Computed values

LaMgAgAu (F4̄3m)
functional: DFT-r2SCAN
theoretical band-gap energy (incl. SOC): 0.00 eV

Ti₉O₁₇ (P1̄), -2% biaxial strain in the (010) plane
functional: PET-OMat-S (machine-learned potential)
E(ε) − E(0): 9.105 meV/atom
mean biaxial stress (tension positive): -6.896 GPa

KTaO₃ (Pm3̄m)
functional: CHGNet 0.3.0 (machine-learned potential)
volume: 13.1 Å³/atom
experiment: volume = 12.69 Å³/atom (298 K, diffraction)

Ga₂AlP₃ (I4̄m2), +3% biaxial strain in the (001) plane
functional: rSCAN
theoretical VBM–CBM gap: 1.52 eV